DFT results

- YFe<sub>4</sub>Al<sub>8</sub> intermetallic (I4/mmm, No. 139): r2SCAN Y 4d partial density of states at the Fermi level per eV per Y atom 0.53, Fe 3d partial density of states at the Fermi level per eV per Fe atom 0.90, Al 3p partial density of states at the Fermi level per eV per Al atom 0.19
- C<sub>2</sub>Sc<sub>4</sub>SeSn(11-20) surface (P-6m2, No. 187), 6.8 Å film: PET-MAD-S 1.6 (machine-learned potential) surface energy per unit area 1.5 J/m2
- CaS (calcium sulfide) (P6<sub>3</sub>/mmc, No. 194): r2SCAN elastic stiffness C11 110 GPa, elastic stiffness C12 39.6 GPa, elastic stiffness C13 24.8 GPa, elastic stiffness C33 146 GPa, elastic stiffness C44 37.7 GPa
- cubic Br<sub>3</sub>CsGe(1 1 1) surface, terminated by a half-occupied layer of Ge, with CsBr<sub>3</sub> beneath, from the bulk band edges: r2SCAN+rVV10 surface ionisation energy 4.0 eV
- K2CuF2Br2 (C2/m): r2SCAN ΔE<sub>f</sub> -2.0 eV atom⁻¹
- CoSSb (Pbca, No. 61): r2SCAN conduction-band effective mass 0.74 m_0
- KBaRu2O8 (C2/m): r2SCAN magnetic moment on the ruthenium atom 0.59 Bohr magnetons
- BaRuO3 (P3m1): r2SCAN net magnetic moment μ 0.0 μ_B/atom [observed: BaRuO3 (3C cubic perovskite, Pm-3m): saturation moment per atom 0.16 μB]
- C<sub>8</sub>H<sub>36</sub>N<sub>4</sub>O<sub>16</sub>P<sub>4</sub> (P-1, No. 2): r2SCAN+rVV10 energy above hull (E<sub>hull</sub>) 101 meV atom⁻¹, cohesive energy E<sub>c</sub> 4.18 eV atom⁻¹, density 1.67 g cm⁻³
- ScZrMnB<sub>6</sub> (scandium zirconium manganese boride) (Pbam, No. 55), double counting: fixed, kelvin: 600: PBEsol+DMFT at 600 K with a fixed double counting relative DMFT spectral weight of the magnetic ions at the poorer gap edge (taken as 0 for no gap or a gap set by a wide band) 0.00 %, mean long-time local moment on manganese in dynamical mean-field theory 0.30 Bohr magnetons
- Al<sub>2</sub>INaS<sub>3</sub> (Cm, No. 8), on the lattice of AgAl2S3I: TASK conduction-band effective mass 0.56 m_0
- CLaO (C2/m, No. 12): G₀W₀@r2SCAN (with r2SCAN's spin-orbit coupling added) calculated direct QP gap minus fundamental QP gap (G_0W_0, SOC included) 0.00 eV
- FrCl<sub>8</sub> (francium chloride) (C2/m, No. 12): r2SCAN+rVV10 nearest-neighbour spacing d(Cl–Cl) 2.04 Å, first-neighbor distance r(Fr–Cl) 3.42 Å
- Ce<sub>2</sub>ZrTiN<sub>5</sub> (cerium zirconium titanium nitride) (Cmc2<sub>1</sub>, No. 36): r2SCAN ΔE<sub>f</sub> -1.7 eV atom⁻¹
- Nb2Mn4Si5 (Ibam): r2SCAN calculated VBM–CBM gap 0.0 eV
- crystalline V<sub>3</sub>Cu deposited on a-HfO<sub>2</sub>, interfacial oxygen 4.5 nm⁻²: r2SCAN with HSE06 band edges (remark: a learned potential made the glass; doubtful) p-type Schottky barrier 3.84 eV
- Ba<sub>4</sub>Ir<sub>3</sub>O<sub>10</sub> (barium iridium oxide) (Cmce, No. 64): r2SCAN shear modulus μ 48.1 GPa, Young's modulus of elasticity 126 GPa, Poisson's ratio ν 0.31, density 8.41 g cm⁻³, bulk modulus 108 GPa, elastic anisotropy index Aᵁ 0.11
- SrCa<sub>2</sub>O<sub>3</sub> (strontium calcium oxide) (P-3m1, No. 164): an estimate of Ce³⁺'s light (r2SCAN+U ΔSCF and a learned potential's force constants) estimated Stokes shift for trivalent cerium 0.38 eV, estimated bandwidth of each component of the Ce³⁺ emission doublet at 300 K 261 meV
- Se5Sm2U (Pnma, orthorhombic): HSE06 (remark: 4f levels left out) calculated VBM–CBM gap 1.4 eV
- Ge2Sb2Se5 (P-3m1): r2SCAN+rVV10 shear modulus μ 20.9 GPa, Young's modulus of elasticity 51.8 GPa, Poisson's ratio ν 0.24, density 5.69 g cm⁻³, bulk modulus 28.9 GPa, elastic anisotropy index Aᵁ 2.0
- NbNi<sub>5</sub>Ga<sub>4</sub> intermetallic (P4/mmm, No. 123): r2SCAN real permittivity ε′ at 633 nm -0.39, imaginary relative permittivity (2nk) at 633 nm 12
- La<sub>3</sub>GaO (lanthanum gallium oxide) (Pm-3m, No. 221): phonons alone in r2SCAN, at 300 K conduction-electron mean free path at 300 K calculated with r2SCAN plus any correction for spin-orbit interaction 6.3 nm, ρ<sub>ph</sub>(300 K) 29.35 μΩ cm
- rhombohedral AlBiO<sub>3</sub> (R3c, No. 161), vacancy on the O sublattice: r2SCAN, against HSE06's band edges thermal ionisation energy of the V_O donor to the conduction band 1.07 eV, deepest defect energy level (above the VBM or below the CBM, whichever is closer) 1.07 eV, acceptor ionisation energy (E<sub>A</sub> − E<sub>V</sub>) 3.95 eV
- 3R-NbS2 (R3m): r2SCAN+rVV10 E<sub>exfol</sub> 22.3 meV/Å²